First-principles data

ordered Mg₀.₅Hg₀.₅Te (R3m) | HSE06 hybrid DFT | calculated smallest direct band-gap energy Eg,dir: 1.03 eV | calculated band gap in the presence of spin-orbit coupling: 0.74 eV
6H-BaFeO₃ (P6₃/mmc) | r2SCAN+U | net spin moment: 0.00 μB/atom [experimental value: BaFeO3 (cubic perovskite, Pm-3m): saturation moment per atom = 0.7 μB (powder, in a saturating field, magnetisation)]
ordered W₀.₅Mo₀.₅Se₂ (P3̄m1) | r2SCAN with spin–orbit coupling (remark: The undoped crystal's own electrons and holes change the coefficient by 10 μV/K or more up to 10¹⁸ per cm³ at 900 K, and the second set's often at heavier doping and lower temperature too. Those values hang on the gap, and on giving electrons and holes the same relaxation time. r2SCAN usually makes a gap too narrow. HSE06 gives these bands a gap of 1.31 eV) | σ/τ (undoped, 600 K): 0.00073 ×10¹⁸ per Ω m s | σ/τ (undoped, 900 K): 0.029 ×10¹⁸ per Ω m s
Ca4BiSbI2 (P2/m) | r2SCAN+rVV10 | energy offset between the first and second valence bands: 0.00 eV